formula	space group	system	functional	remark	result	measured
Zn4B6O12S (100)	I-43m, No. 217	top layer a half layer of B, then 2 Zn, from the bulk band edges	HSE06	-	surface ionization potential (IP) 8.85 eV	-
Ga8As7P	F-43m	(100) surface, ending in half a plane of Ga over 4 As, from the bulk band edges	r2SCAN	-	surface ionization potential (IP) 4.79 eV	-
B1 CaS (210)	-	top layer CaS, then CaS, from the bulk band edges	r2SCAN	-	surface ionization potential (IP) 5.11 eV	-
In3As2Sb	Cmc21	(110) surface, 8.6 Å film	HISS+SOC	-	surface ionization potential (IP) 5.41 eV	-
Ca6MnN5	P63/mcm	(10-12) surface	r2SCAN	-	surface ionization potential (IP) 2.13 eV	-
ordered CdSe0.75Te0.25 (11-20)	R3m, No. 160	t_film = 4.4 Å	HSE06	-	surface ionization potential (IP) 6.17 eV	-
MgSrF4 (010)	Cmc2_1, No. 36	-	r²SCAN+rVV10	-	surface ionization potential (IP) 8.49 eV	-
CrScY2S6 (10-1)	P2_1/c, No. 14	top layer S, then S and S, from the bulk band edges	HSE06	-	surface ionization potential (IP) 6.24 eV	-
NiCaP2O7 (001)	P-1, No. 2	top layer a half layer of O, then a half layer of O and Ca, from the bulk band edges	r²SCAN+U	-	surface ionization potential (IP) 8.50 eV	-
monoclinic TaLaO4 (100)	-	top layer O, then LaO, from the bulk band edges	HSE06	-	surface ionization potential (IP) 6.98 eV	-
PoO2 (110)	Pa-3, No. 205	-	r2SCAN	-	surface ionization potential (IP) 4.99 eV	-
BeCu2SiTe4 (102)	I-42m, No. 121	top layer BeCu2SiTe4, then BeCu2SiTe4, from the bulk band edges	HSE06	-	surface ionization potential (IP) 5.11 eV	-
SnZnP2 (110)	P-4m2, No. 115	top layer a half layer of P, then ZnSn, from the bulk band edges	HSE06	-	surface ionization potential (IP) 5.68 eV	SnZnP2 (I-42d): surface ionisation energy = 5.2 eV
TlO2H (100)	Pnma, No. 62	-	r²SCAN+rVV10	-	surface ionization potential (IP) 7.12 eV	-
NiLi2O2	-	(0001)-oriented slab, thickness: approx. 10 Å	r2SCAN	-	ionization potential (IP) 2.94 eV	-
C5H10CuO6	P21	(10-1) surface, ending in H (out of H3O4) over H2O4 (out of H3O4) and H, from the bulk band edges	HSE06	-	surface ionization potential (IP) 7.00 eV	-
4M-YSeF (10-1)	-	top layer Se, then Y (out of YSe) and Se, from the bulk band edges	HSE06	-	surface ionization potential (IP) 6.53 eV	-
V2S3 (10-11)	R-3c, No. 167	t_film = 4.6 Å	r2SCAN	doubtful	surface ionization potential (IP) 5.26 eV	-
CdK4Cl6 (10-11)	R-3c, No. 167	top layer Cl, then a half layer of K and K, from the bulk band edges	r²SCAN+rVV10	-	surface ionization potential (IP) 6.25 eV	-
Ga3PAs2 (100)	C2, No. 5	t_film = 11.8 Å	r2SCAN	-	surface ionization potential (IP) 5.26 eV	-
Sr2CoP2O8 (100)	P2_1/c, No. 14	top layer SrO, then O, from the bulk band edges	HSE06	-	surface ionization potential (IP) 6.13 eV	-
ScSbTe3	Pnma	(102) surface, ending in Sb (out of SbTe3) over Te, 2 Te (out of SbTe3), Sc and Te, from the bulk band edges	r²SCAN+rVV10	-	surface ionization potential (IP) 4.54 eV	-
W2YLiO8 (010)	P2/c, No. 13	top layer 4 O, then Y, from the bulk band edges	r2SCAN	-	surface ionization potential (IP) 7.82 eV	-
ZrSe3 (130)	Cmcm, No. 63	top layer Se, then Se (out of ZrSe), Zr (out of ZrSe), Se and Se, from the bulk band edges	HSE06	-	surface ionization potential (IP) 5.52 eV	-
ErSeO3Cl (001)	Pnma, No. 62	top layer OCl, then Se, from the bulk band edges	r2SCAN	4f levels left out	surface ionization potential (IP) 7.89 eV	-
Lu2CaO4 (001)	Pnma, No. 62	top layer O, then O and Ca, from the bulk band edges	r2SCAN	-	surface ionization potential (IP) 5.77 eV	-
Ni4Hf3Sb4 (100)	I-42m, No. 121	top layer 2 Ni, then Hf3Sb4, from the bulk band edges	HSE06	-	surface ionization potential (IP) 4.31 eV	-
Y2O2CN2 (10-11)	P6_3/mmc, No. 194	top layer O, then N, from the bulk band edges	r2SCAN	-	surface ionization potential (IP) 6.61 eV	-
Ba5V3O12F	P63/m	(10-10) surface, ending in BaO2 over Ba2O, from the bulk band edges	r2SCAN	-	surface ionization potential (IP) 5.84 eV	-
tetragonal CsAuBr3 perovskite	I4/mmm	(100) surface, 11.5 Å film	WC	-	surface ionization potential (IP) 6.19 eV	-
ErO3H3 (10-10)	P6_3/m, No. 176	top layer O, then 2 H, from the bulk band edges	r2SCAN	4f levels left out	surface ionization potential (IP) 5.80 eV	-
SrGa2(P2O7)2	P-1	(001) surface, ending in half a plane of SrGa over O, from the bulk band edges	r2SCAN	-	surface ionization potential (IP) 6.02 eV	-